Crystal & Symmetry & System & lab value & Theory & Remark & Result \\
\hline
Ca2SiSe4 & Pnma & selenium vacancy, Wyckoff 8d, x = 0.17, y = 0.54, z = 0.26 & - & hybrid DFT (HSE06) & further charges may be stable & E(2+/+) - E_VBM 1.17 eV; E_CBM - E(2+/+) 2.28 eV; E(+/0) - E_VBM 1.36 eV; E_CBM - E(+/0) 2.10 eV \\
LiZr3N4 & I4/mmm & - & - & DFT (r2SCAN) & - & density ρ 6.05 g/cm³; E_compound − E_competing phases 15 meV/atom; cohesive energy Ec 6.48 eV/atom; DOS at EF 0.14 per eV per atom \\
VSbS2 & C2/c & - & - & DFT (r2SCAN) & - & DOS at EF with SOC 0.36 per eV per atom \\
NaAu3ZrTe4 & P-42m & -3.6% biaxial strain in (100), no Poisson relaxation & - & hybrid DFT (HSE06) & - & computed direct gap Eg,dir 1.535 eV; directional harmonic mean hole mass ⟨1/mh*⟩⁻¹ 0.515 m_e; E_strain 26.29 meV/atom; average in-plane stress (tensile positive) -4.211 GPa \\
sillenite Bi12TiO20 & - & nitrogen substituting for oxygen, Wyckoff position 8c at (0.19, 0.19, 0.19), growth conditions giving the defect its lowest formation energy & - & r²SCAN with HSE06 band edges & - & E_f(q = +3, EF = E_VBM) -0.39 eV; E_f(q = +2, EF = E_VBM) 0.84 eV; E_f(q = 0, EF = E_VBM) 3.50 eV; E_f(q = -1, EF = E_VBM) 4.54 eV \\
Zn3P2S8 & P-4n2 & (111) surface, ending in 4 S over 3 Zn & - & DFT (r2SCAN) & - & occupied surface-state energy referenced to the valence band top 0.16 eV; isotropic surface stress f (tensile positive) -0.2 N/m \\
RbKFe2S4 & C2 & - & - & r²SCAN+rVV10 & - & hole eff. mass (13° from c) 0.75 m_e; mh* along b 1.4 m_e; effective hole mass along a direction tilted 13° from the normal to the b–c plane 5.5 m_e \\
Er2Be2GeO7 & P-421m & at 600 K & - & DFT (r2SCAN) & - & frequency ω at which the normalized cumulative κL reaches 50% 51 cm⁻¹; frequency ω at which the normalized cumulative κL reaches 90% 321 cm⁻¹ \\
CoPt2Sn4 & R-3m & - & - & DFT (r2SCAN) & metallic, and in good metals electrons carry most of the heat & ratio of bulk to shear moduli (K/G) 2.65; longitudinal wave velocity 3.89 km s⁻¹; shear sound velocity 1.95 km s⁻¹; mean sound speed 2.19 km s⁻¹; Debye temperature 238 K; minimal lattice thermal conductivity (k_min) 0.58 W/m-K \\
C5H10CuO6 & P21 & (10-1)-oriented surface, top layer H (out of H3O4), then H2O4 (out of H3O4) and H, from the bulk band edges & - & r²SCAN+rVV10 & - & surface IP 5.83 eV \\
ScTiO & P4/nmm & - & - & DFT (r2SCAN) & - & unsigned quadrupole coupling constant (QCC) of Ti 16.0 MHz; highest pure quadrupole resonance frequency of titanium 3.40 MHz; EFG Vzz (O) -0.82 ×10²¹ V/m²; O quadrupolar asymmetry parameter ηQ 0.93; unsigned quadrupole coupling constant (QCC) of O 0.507 MHz; highest pure quadrupole resonance frequency of oxygen 0.135 MHz \\
Pd4CuSn & C2/m & - & - & DFT (r2SCAN) & - & elastic constant C44 55.2 GPa; elastic constant C55 29.5 GPa; elastic constant C66 60.8 GPa; elastic constant C15 21.1 GPa; elastic constant C25 -26.1 GPa; elastic constant C35 -1.6 GPa \\
I4/mmm ZrH2(101) on Pmn21 Cu3AsS4(110) & - & - & - & r²SCAN+rVV10 & - & shortest nearest-neighbour distance across the interface 2.39 angstrom; potential step due to the interface dipole -1.15 eV \\
Y3AlO6 & Cmc21 & - & - & r²SCAN shifted to the HSE06 gap & - & refractive index in the long-wavelength limit 1.87; ε∞ 3.50; real refractive index (589 nm) 1.90; Δn(λ → ∞) 0.017; birefringence Δn at 589 nm 0.018; Abbe number Vd 50 \\
CsHgPd2F8 & P-1 & - & - & DFT (r2SCAN) & - & magnetic moment 0.08 Bohr magnetons per atom \\
beta-dipotassium carbonate & - & conduction-band electrons & - & HSE06 with spin–orbit coupling & - & thermopower at 600 K for a doping level of 1e+18 cm⁻³ -516 uV/K; thermopower at 600 K for a doping level of 1e+19 cm⁻³ -320 uV/K; thermopower at 600 K for a doping level of 1e+20 cm⁻³ -140 uV/K \\
anti-rutile dititanium nitride & - & uniaxially strained by -1.5% along [110] & unstrained Ti2N (P42/mnm): volume = 12.37 Å³/atom (diffraction) & GFN1-xTB (tight binding) & - & volume per atom 12.3 Å^3/atom \\
Cs2CuScBr6 & Fm-3m & - & - & r²SCAN+rVV10 & - & conduction-band effective mass 4.80 m_e \\
Ba2ZrS2Te2 & I4/mmm & - & - & SevenNet-0 (machine-learned potential) & - & incompressibility 38 GPa \\
NbW2Mo & Immm & - & - & DFT (r2SCAN) & - & imaginary dielectric function ε2 (interband only) at 0.5 eV 33; imaginary dielectric function ε2 (interband only) at 0.75 eV 27; imaginary dielectric function ε2 (interband only) at 1 eV 33; imaginary dielectric function ε2 (interband only) at 1.25 eV 34; imaginary dielectric function ε2 (interband only) at 1.5 eV 32; imaginary dielectric function ε2 (interband only) at 2 eV 24 \\
Cu3Ga3Te4Se2 & Cc & - & - & hybrid DFT (HSE06) & - & computed E_gap 1.12 eV \\
4H-ZnS & P63mc & S vacancy, site 2b at 1/3 2/3 0.44 & - & r²SCAN with HSE06 band edges & - & E(2+/0) - E_VBM 1.60 eV; E_CBM - E(2+/0) 1.80 eV; E(0/−) - E_VBM 3.00 eV; E_CBM - E(0/−) 0.40 eV; E(−/2−) - E_VBM 3.05 eV; E_CBM - E(−/2−) 0.36 eV \\
Sr2Mg3Rh2 & C2/m & - & - & DFT (r2SCAN) & - & elastic constant C11 69.1 GPa; elastic constant C12 27.5 GPa; elastic constant C13 28.3 GPa; elastic constant C22 75.7 GPa; elastic constant C23 47.7 GPa; elastic constant C33 75.2 GPa \\
ordered Hf0.75Ti0.25O2 & P-1 & - & - & DFT (r2SCAN) & - & temperature coefficient of the valence band edge at 300 K (fixed lattice) 0.32 meV/K; zero-point renormalization of the valence band maximum at fixed lattice parameters 267 meV; VBM renormalization at 300 K without thermal expansion 317 meV \\
ordered Hf0.75Zr0.25 & Pmm2 & - & - & PET-OMAD-S (machine-learned potential) & - & incompressibility 95 GPa \\
Dion–Jacobson layered perovskite RbSr2Ta3O10 & - & - & - & DFT (r2SCAN) & - & basal-plane hole effective mass 2.4 m_e; c-axis hole effective mass 32 m_e \\
CuSn2Sb3 & R3m & - & - & r²SCAN+rVV10 & - & volume per atom 25.7 Å^3/atom \\
K3Sc2InO6 & C2/m & - & - & DFT (r2SCAN) & - & E_above_hull 20 meV/atom; cohesive energy Ec 5.11 eV/atom; density ρ 4.15 g/cm³ \\
Cu2V2O7 & C2/m & - & - & DFT (r2SCAN) & - & E(VB) − E(VB−1) in the spin channel of the valence-band maximum 0.05 eV \\
MgIrSn & F-43m & - & - & DFT (r2SCAN) & - & incompressibility 115 GPa \\
Cs2SnP2Se6 & P21/c & - & - & hybrid DFT (HSE06) & - & formation energy -0.69 eV/atom \\
NiSi2(111) [Fm-3m]/VNi3(112) [I4/mmm] & - & - & - & r²SCAN+rVV10 & - & interfacial work of separation 3.84 J/m2; shortest nearest-neighbour distance across the interface 2.13 angstrom; contact potential Vc -0.580 eV \\